* nine-layer rhombohedral barium ruthenium trioxide, -2.4% [11-20] uniaxial strain: DFT (r2SCAN) (remark: without LO-TO splitting) maximum zone-center phonon frequency (no LO-TO splitting) 657 cm-1; vs experiment: unstrained BaRuO3 (9-layer polytype, R-3m): highest zone-centre phonon 625 cm⁻¹ (single crystal, 300 K, Raman scattering)
* Mg$_2$Zn$_3$Ga$_4$ (Fmmm): DFT (r2SCAN) free-carrier plasma frequency 7.76 eV, Fermi velocity v$_F$ (rms) 11.3 ×10⁵ m/s, ρ·λ 9.74 ×10⁻¹⁶ Ω m², ω$_p$,min 6.74 eV, largest principal value of ω$_p$ 8.59 eV, figure of merit ρλ along the optimal transport axis 8.44 ×10⁻¹⁶ Ω m²
* C$_2$Ge$_7$Si$_3$ (P3m1): DFT (r2SCAN) (remark: without LO-TO splitting) maximum zone-center phonon frequency (no LO-TO splitting) 642 cm-1
* V$_3$WSe$_8$ (Cm): r2SCAN+rVV10 shifted to the HSE06 gap calculated blueshift of the absorption onset from the bandgap 0.11 eV, direct absorption coefficient at 589 nm 24 per μm, limiting efficiency of a 0.5-micrometre-thick solar cell based on the direct absorption spectrum 21.0 %
* NaAgZnSnS$_4$ (I-4), (100) biaxial strain, ε$_∥$ = +3%, ε$_⊥$ = 0: DD-r2SCANH calculated band gap 2.3 eV
* Mg$_2$TeO$_5$ (C2/c), p-type carriers: r2SCAN+SOC highest power factor normalised by the relaxation time at 300 K 11 ×10¹⁰ W/(m K² s), highest power factor normalised by the relaxation time at 600 K 19 ×10¹⁰ W/(m K² s), highest power factor normalised by the relaxation time at 900 K 22 ×10¹⁰ W/(m K² s)
* Hf₃AuN (Pm3̄m), -1% biaxial strain in the (110) plane: PET-OMat-S (machine-learned potential) volume per atom 17 Å³ per atom
* Mg$_8$Rh$_4$B (Fd-3m): DFT (r2SCAN) α$_V$/3 at 1000 K 12.4 ppm/°C, α$_V$/3 at 1300 K 12.5 ppm/°C
* Zr2TiIr2In3 (Amm2), Ta substituting for Zr, 1 in 6: r2SCAN+D3(BJ) near-Fermi-level density of states (DOS, window half-width ≈ 0.4 eV) 0.424 states/eV per atom
* BaSrLa$_4$O$_8$ (Pmc2$_1$): DFT (r2SCAN) number of electrons in occupied 2p states per O atom 4.9, centroid of the occupied O 2p PDOS (E$_{VBM}$ = 0) -1.17 eV
* Ca5MgSe6 (C2/m), at 300 K: r2SCAN+rVV10 lattice thermal conductivity 6.5 W/(m·K), k$_L$ (no isotope scattering) 6.8 W/(m·K), κ$_{lat}$ (grain size 100 nm) 4.1 W/(m·K), phonon thermal diffusivity 4.1 mm²/s, constant-volume heat capacity 1.58 MJ/(m³ K), heat-capacity-weighted anharmonic linewidth (% of frequency) 1.8
* Li$_2$PdF$_6$ (P4$_2$/mnm): r2SCAN0 ε$_∞$ 2.55, lowest optical phonon frequency at Γ 55 cm-1, highest zone-centre phonon wavenumber with the longitudinal-optical (LO) correction 697 cm-1